r2SCAN run on Pb2ZnF6 [No. 138] finished: n(F 2p) per atom summed over filled states = 5.7, occupied F 2p band centre relative to the VBM = -2.92 eV
r2SCAN run on Sc2TeSe [P-6m2] finished: bulk resistivity times mean free path along the axis where the product is largest = 27.1 ×10⁻¹⁶ Ω m²
r²SCAN+rVV10 run on CsRb2TlBr4 [No. 10] finished: hole effective mass at 5 degrees from the crystallographic c direction = 3.1 mₑ, hole effective mass along the b axis = 5.6 mₑ, hole eff. mass (5° from bc-plane normal) = 8.5 mₑ
HSE06 run on Cs2NiVS4 [No. 15] finished: magnitude of the largest Ni magnetic moment within atomic spheres = 0.97 μB, magnitude of the largest V magnetic moment within atomic spheres = 0.19 μB
r²SCAN+rVV10 run on KSmS2 [No. 166] finished: n(K 3p) per atom summed over filled states = 6.0, occupied K 3p band centre relative to the VBM = -12.62 eV, n(Sm 5d) per atom summed over filled states = 1.8, n(S 3p) per atom summed over filled states = 4.9, occupied S 3p band centre relative to the VBM = -1.33 eV
r2SCAN run on Sc5AuGa2 [No. 140] (remark: metallic, and in good metals electrons carry most of the heat) finished: K/G = 2.21, longitudinal elastic wave velocity (v_l) = 4.90 km s⁻¹, shear-wave speed c_s = 2.60 km s⁻¹, Debye sound velocity v_D = 2.91 km s⁻¹, Debye temperature T_D = 314 K, minimum lattice contribution to the thermal conductivity = 0.74 W m-1 K-1
r²SCAN+rVV10 run on In2Bi [No. 63] finished: bulk resistivity times mean free path along the axis where the product is largest = 12.7 ×10⁻¹⁶ Ω m²
PET-OMAD-S (machine-learned potential) run on Ta4WMoPt2 [Amm2] finished: compression modulus = 238 GPa
HSE06 run on orthorhombic perovskite ScCrO3 finished: calculated smallest direct band-gap energy E_g,dir = 4.34 eV
r2SCAN run on CeNi4Cd [No. 216] finished: cell volume per atom = 14.3 Å³ per atom; vs experiment: volume = 14.72 Å³/atom (diffraction)
PBE0 run on ZnO, lithium-magnesium pair (Li_{Zn}–Mg_{Zn}) (remark: a level of Li_Zn(0) may be missing; Li_Zn probably holds its hole too weakly here) finished: E_bind for (Li_{Zn}-Mg_{Zn})× from Li_{Zn}× + Mg_{Zn}× (positive means attraction) = 0.00 eV
r²SCAN+rVV10 run on Cs3Ce3ThSe8 [No. 166] finished: spacing between the uppermost valence band and the next one of like spin = 0.00 eV, energy spacing ΔE between the α- and β-spin valence-band tops = 0.02 eV
r2SCAN run on double perovskite Sr2TmSbO6 finished: Sr RMS displacement per axis at 0 K = 0.041 Å, Tm RMS displacement per axis at 0 K = 0.028 Å, Sb RMS displacement per axis at 0 K = 0.027 Å, O RMS displacement per axis at 0 K = 0.059 Å
r2SCAN run on Sc3NiRu2Sn3 [No. 189] finished: cell volume per atom = 18.1 Å³ per atom
PBEsol run on BaCa2MgSi2O8 [No. 147] finished: c44 = 63.32 GPa, ν_VRH = 0.262, longitudinal sound velocity v_l (polycrystalline) = 6.885 km s⁻¹, transverse sound velocity v_t of the polycrystalline aggregate = 3.908 km s⁻¹, Θ_D (elastic) = 560.5 K
spin-polarised G₀W₀@HSE06 (with PBEsol+U's spin-orbit coupling added) run on CuMnO2 [C2/m] finished: exchange splitting of the conduction band minimum from G0W0 on top of HSE06 including spin-orbit coupling = 0.00 eV, HSE06+G0W0 band gap with spin-orbit coupling = 2.06 eV, HSE06+G0W0+SOC energy of the lowest empty d level relative to the conduction band minimum = 0.00 eV
r²SCAN+rVV10 run on CaLaBi6 [No. 123] finished: calculated band-gap energy (incl. SOC) = 0.00 eV
r²SCAN+rVV10 run on C10H18AuClCuN4O4 [C2221] finished: n(N 2p) per atom summed over filled states = 3.7, occupied N 2p band centre relative to the VBM = -4.81 eV, n(H 1s) per atom summed over filled states = 0.7, occupied H 1s band centre relative to the VBM = -5.06 eV, n(Cu 3d) per atom summed over filled states = 9.3, occupied Cu 3d band centre relative to the VBM = -2.14 eV
r²SCAN+U run on NaMnO2 [Pmmn], at 600 K finished: phonon frequency below which 50% of the heat is carried for a grain size of 100 nm = 180 cm^-1, phonon frequency below which 90% of the heat is carried for a grain size of 100 nm = 517 cm^-1
r2SCAN run on SrAlTaO5 [No. 15] finished: hull distance = 9 meV/atom, E_coh = 6.76 eV atom⁻¹, mass per unit volume = 5.87 g/cc, formation energy E_f calculated with spin–orbit coupling (SOC) = -3.320 eV atom⁻¹
SevenNet-0 (machine-learned potential) run on Cu8Al3 [No. 12] finished: G_H = 29.50 GPa, Hill-averaged Young's modulus = 82.19 GPa, ν_VRH = 0.393, longitudinal sound velocity v_l (polycrystalline) = 4.843 km s⁻¹, transverse sound velocity v_t of the polycrystalline aggregate = 2.032 km s⁻¹, Θ_D (elastic) = 295.2 K
r2SCAN run on Ga2AlPSb2 [No. 44] finished: calculated lowest direct bandgap = 1.214 eV
r2SCAN run on wurtzite-stannite Cu2ZnSiS4, (0 1 0) surface plane, Cu2S2-terminated, with SiS beneath, from the bulk band edges finished: CBM depth below vacuum = 3.30 eV
HSE06 run on Rb2NpO2F4 [No. 12] finished: magnitude of the largest Np magnetic moment within atomic spheres = 0.81 μB
r²SCAN with HSE06 band edges run on Li4InAsO6 [No. 5], fluorine replacing oxygen (F_{O}), multiplicity 4, Wyckoff letter c, fractional position 0.22, 0.01, 0.73 finished: (+1/-1) defect level above the top of the valence band = 3.58 eV, (+1/-1) defect level below the bottom of the conduction band = 1.31 eV
r²SCAN+rVV10 run on Ba2NiZrS5 [No. 36] finished: magnitude of e²qQ/h at the Zr site = 39.6 MHz, max. NQR freq. (Zr) = 11.3 MHz
r2SCAN run on YSc3O6 [No. 206] finished: mass per unit volume = 4.21 g/cc, signed distance to the hull of all other phases (positive above) = 33 meV/atom, E_coh = 7.15 eV atom⁻¹
r²SCAN+rVV10 run on HoInSe2 [No. 166] finished: splitting of the top two valence bands = 1.57 eV
r2SCAN run on diamond(110)/Nb interface finished: areal energy density of the interface = 2.97 J/m^2
r²SCAN + SOC run on AgCd2InSe4 [No. 121], n-type conduction (remark: The undoped crystal's own electrons and holes change the coefficient by 10 μV/K or more up to 10¹⁸ per cm³ at 900 K, and the second set's often at heavier doping and lower temperature too. Those values hang on the gap, and on giving electrons and holes the same relaxation time. r2SCAN usually makes a gap too narrow. HSE06 gives these bands a gap of 1.13 eV) finished: absolute Seebeck coefficient S(T = 300 K) at doping level N = 1e+18 cm⁻³ = -186 μV/K, absolute Seebeck coefficient S(T = 300 K) at doping level N = 1e+19 cm⁻³ = -61 μV/K
r2SCAN run on LaVSn3 [P63/mmc] finished: net magnetization = 0.00 μB per atom
r2SCAN run on Au3GaSn2 [No. 139] (remark: elastically unstable) finished: mass per unit volume = 11.4 g/cc